Calculated properties

Q: What does r2SCAN give for Ac4PdO7 [#12]?
A: The electron effective mass m_n* (density of states) is 1.2 m_0, the CB effective density of states at 300 K is 3.2e+19 per cm³, the gap to the next-higher conduction band is 3.69 eV, the m_h* is 2.8 m_0, the m_h* (DOS) is 6.0 m_0 and the effective density of states in the valence band at 300 K is 3.7e+20 per cm³.

Q: What does r²SCAN + SOC give for holes in PbSO3 [#11]?
A: The 600 K Seebeck coefficient when doped to 1e+18 carriers per cubic centimeter is 687 uV/K, the 600 K Seebeck coefficient when doped to 1e+19 carriers per cubic centimeter is 489 uV/K, the 600 K Seebeck coefficient when doped to 1e+20 carriers per cubic centimeter is 292 uV/K and the 600 K Seebeck coefficient when doped to 1e+21 carriers per cubic centimeter is 113 uV/K.

Task: estimate the r2SCAN result for a vacancy of Ge next to interstitial H in diamond-cubic Ge [Fd-3m].
Answer: (0/-) level relative to the valence band maximum 0.05 eV, (-/2-) level relative to the valence band maximum 0.26 eV and (2-/3-) level relative to the valence band maximum 0.47 eV

Task: estimate the r²SCAN with HSE06 band edges result for a Ni substitutional on Zn (NiZn) in ZnGa2GeN4 [#121] (remark: further charges may be stable).
Answer: zero-phonon line for electron capture in charge state +1 1.89 eV, lattice relaxation energy for electron capture by the +1 charge state 0.45 eV, average vibrational quantum for electron capture by a centre of charge +1 63 meV, lower limit of the Huang-Rhys parameter for electron capture at q = +1 7.1, classical barrier for nonradiative electron capture in the +1 charge state 1.15 eV and free-to-bound emission peak (radiative electron capture, initial q = +1) 1.44 eV

Q: What does r2SCAN give for Ir4ZnAl3 [Im-3m]?
A: The net spin moment is 0.00 μB/atom.

Q: What does HSE06 give for delafossite CuFeO2?
A: The net spin moment is 1.25 μB/atom.
Experimentally, it has a saturation moment per atom of 1.25 μB (delafossite, rhombohedral, powder, in a saturating field, 8 K, pulsed-field magnetization).

Task: estimate the BEEF-vdW result for InGaTe2 [I4/mcm] (-1% uniaxial strain along [100]).
Answer: cell volume per atom 32.6 Å3/atom

Task: estimate the r²SCAN+rVV10 result for monolayer arsenene on Mg(10-10).
Answer: rigid work of separation 0.545 J/m^2, interlayer spacing at the contact 2.64 Å and contact work function 3.836 eV

Task: estimate the r²SCAN with HSE06 band edges result for Hf3Al on amorphous Al2O3 (remark: a learned potential made the glass; doubtful).
Answer: Schottky barrier Φ_p 4.72 eV

Q: What does r2SCAN give for ScVGe [P4/nmm]?
A: The cell volume per atom is 17.0 Å3/atom.

Q: What does r2SCAN give for Ti9Zn2Al [#123]?
A: The V_zz at the Zn nucleus is 0.01 ×10²¹ V/m², the V_zz at the Al nucleus is -0.20 ×10²¹ V/m², the η_Q(Al) is 0.00, the Al NQCC (absolute value) is 0.692 MHz and the highest pure quadrupole resonance frequency of aluminum is 0.208 MHz.

Q: What does r²SCAN with HSE06 band edges give for a vacant Ti site (VTi) in SrTiO3 [#167] (remark: further charges may be stable; By its imaginary polar vibration the perfect crystal would distort at 0 K, and these numbers are for the undistorted form)?
A: The number of unpaired electrons (q = +2) is 0.00, the number of unpaired electrons (q = +1) is 1 and the number of unpaired electrons (q = -4) is 0.00.

Task: estimate the r2SCAN result for As in dilute solid solution in ScPdGe [#189] (remark: it replaces Ge).
Answer: ΔH_sol at saturation 0.08 eV and volume change -0.1 Å³ per solute atom

Q: What does HSE06 give for an Al substitutional on Zn (AlZn) in ordered ZnTe0.25Se0.75 [#215]?
A: The (+/0) level relative to the valence band maximum is 2.11 eV and the (+/0) level's depth below the conduction band minimum is 0.02 eV.

Task: estimate the HSE06 + SOC result for CB electrons in Sr4PdTi3O12 [#2].
Answer: maximum power factor divided by relaxation time at 600 K with a Seebeck coefficient magnitude of at least 100 μV/K 15 ×10¹⁰ W/(m K² s) and maximum power factor divided by relaxation time at 900 K with a Seebeck coefficient magnitude of at least 100 μV/K 33 ×10¹⁰ W/(m K² s)

Task: estimate the r2SCAN result for Ba2BiCuO6 [I4/mmm].
Answer: ratio of absorption cross-section to particle volume for a small sphere suspended in water at wavelengths of 400 to 700 nm 27 μm²/μm³ and ratio of absorption cross-section to particle volume for a small sphere suspended in water at wavelengths of 700 to 1350 nm 8.3 μm²/μm³